Crystal, Symmetry, Functional, Average volume per atom [A^3/atom], observed
Ag16Be7PdGe8S32, C2, r²SCAN, 19.9, -
KLi2VO4, I-42m, r²SCAN, 12.4, -
intermetallic Ba₇Al₄Sn₉, "Fmm2, no. 42", r²SCAN, 34.4, -
Cs₂Fe(SO₄)₂·6H₂O, "P2₁/c, no. 14", r²SCAN+U, 11.8, "volume = 11.87 Å³/atom (293 K, diffraction)"
magnesium mercury telluride (Mg₂HgTe₃), "Cc, no. 9", PBEsol+D3, 32.6, -
phenakite-type Li₂MoO₄, -, r²SCAN, 13.4, "volume = 13.49 Å³/atom (150 K, diffraction)"
TaN, P-62m, rev-vdW-DF2, 11.3, volume = 11.34 Å³/atom (diffraction)
Cu2SnS3, Cc, r²SCAN, 20.0, "volume = 20.06 Å³/atom (293 K, diffraction)"